DFT results

1. monoclinic BaPd3O6 (C2/m): r2SCAN+rVV10 crystallographic density Dx 6.05 g/cc, cohesive energy 4.28 eV/atom
2. AgGaTe2 (I-42d): PET-OMAD-S (machine-learned potential) elastic constant C44 23.29 GPa, polycrystalline Poisson's ratio ν (Hill average) 0.333, longitudinal acoustic velocity (polycrystalline average) 3.398 km s⁻¹, transverse acoustic velocity vT in polycrystalline form 1.701 km s⁻¹, ΘD (elastic) 182.8 K [measured: longitudinal speed of sound = 2.99 km/s, Debye temperature = 182 K (calorimetric, low-temperature heat capacity)]